chromium diboride [No. 166], -2.4% biaxial strain in the (10-10) plane by r²SCAN → V/N 7.5 Å³ per atom; vs experimental value: unstrained CrB2 (P6/mmm): volume 7.82 Å³/atom (diffraction)
Co₅Fe₂Ti [No. 139] by r²SCAN → V/N 11.7 Å³ per atom
Tl₂GeO₃ [No. 62] by r²SCAN → V/N 18.8 Å³ per atom
cesium tetraperoxotantalate [No. 121] by r²SCAN → V/N 19.1 Å³ per atom
GaFe₂Ta [No. 225] by r²SCAN → V/N 12.6 Å³ per atom
α-cobalt metavanadate by r²SCAN+U+rVV10 → V/N 10.8 Å³ per atom; vs experimental value: CoV2O6 (C2): volume 11.12 Å³/atom (diffraction)
IST [No. 71] by r²SCAN+rVV10 → V/N 28.8 Å³ per atom
Sn₇Ti₁₀ [No. 162] by r²SCAN → V/N 19.1 Å³ per atom
Al₂Cu₄Y [No. 139] by r²SCAN → V/N 14.7 Å³ per atom
molybdenum dinitride [No. 194] by PET-OMat-S+D3(BJ) (machine-learned potential) → V/N 9.4 Å³ per atom
ordered HgTe₀.₂₅Se₀.₇₅ [No. 215] by optB88-vdW → V/N 30.7 Å³ per atom
NpCd₂CaO₆ [No. 146] by r²SCAN → V/N 14.1 Å³ per atom